Computed values

rhombohedral Mg27Te16Se7S4 [R3m] by a hybrid's calculation of manganese's light (HSE06 ΔSCF on r²SCAN+U's structure, scaled to measurement) → Mn²⁺ emission energy 2.29 eV
orthorhombic Y2AgZn5 [Cmcm] by r²SCAN → CIE L* 82, a* 3, b* value 11, C* value in CIELAB color space 11
monoclinic Na2TlPuCl8 [P2/m] by r²SCAN+rVV10 → E_f -1.83 eV per atom
monoclinic ScGa3N4 [Cm], (010)-oriented surface, outermost layer ScGa3N4, subsurface ScGa3N4, from the bulk band edges by r²SCAN → surface electron affinity (EA) 2.71 eV
trigonal Rb2LiCrCl6 [P-3m1] by r²SCAN+U+rVV10 → occupation n_4p per Rb atom 6.0, centroid of the occupied Rb 4p PDOS (E_VBM = 0) -8.63 eV, occupation n_3d per Cr atom 4.5, centroid of the occupied Cr 3d PDOS (E_VBM = 0) -1.82 eV, occupation n_3p per Cl atom 5.6, centroid of the occupied Cl 3p PDOS (E_VBM = 0) -1.51 eV
cubic MgInCr4Se8 [F-43m] by r²SCAN → net magnetization 0.91 Bohr magnetons per atom
MgZnTeSe [R3m], Zn vacancy by DD-RSH-CAM → (+2/0) thermodynamic transition level above the valence band edge 0.57 eV, (+2/0) thermodynamic transition level below the conduction band edge 2.55 eV, (0/-1) thermodynamic transition level above the valence band edge 0.68 eV, (0/-1) thermodynamic transition level below the conduction band edge 2.43 eV, (-1/-2) thermodynamic transition level above the valence band edge 1.26 eV, (-1/-2) thermodynamic transition level below the conduction band edge 1.86 eV
tetragonal LiLaAlPN4 [I-4] by HSE06 → calculated minimum direct energy gap 4.72 eV, bandgap calculated with spin–orbit coupling (SOC) 4.24 eV, calculated density 4.64 g/cm^3, energy above the lowest-energy combination of other phases 4 meV atom⁻¹
SrPdAuAs2, slab cut parallel to the (100) plane, about 9 Å thick (on the ordered crystal's own axes), with Cu for the outermost Au by HISS+SOC → workfunction 4.09 eV
monoclinic MnZn6Ga6 [C2/m] by PBEsol+DMFT → largest long-lived d-shell local moment in the paramagnetic state 2.406 Bohr magnetons, max. d-shell μ_inst 2.861 Bohr magnetons
Al(SO4)(OH)·3H2O [P-1] by r²SCAN+rVV10 shifted to the HSE06 gap → refractive index in the long-wavelength limit 1.53, high-frequency dielectric constant 2.34, index of refraction at 589 nm 1.54, static electronic birefringence 0.006, birefringence (λ = 589 nm) 0.007, Abbe coefficient 93
monoclinic Ti3CTe3 [P2_1/m] by r²SCAN → EFG Vzz (C) -0.80 ×10²¹ V/m², electric field gradient asymmetry η at the carbon nucleus 0.24
cubic ScPdPtCu [F-43m] by r²SCAN → CIE L* 77, a* 5, b* value 4, C* value in CIELAB color space 6
tetragonal Mg2Ir3PtGe4 [P-4m2] by r²SCAN → ρλ along the worst axis 33.1 ×10⁻¹⁶ Ω m²
Am(CN2)Cl [P21/m] by r²SCAN → electron effective mass m* parallel to the reciprocal axis a* 5.5 m0, b-axis electron effective mass 8.8 m0, conduction-band effective mass along c 26 m0
Mn4Ga11 [P-1] by r²SCAN → E_f -0.09 eV per atom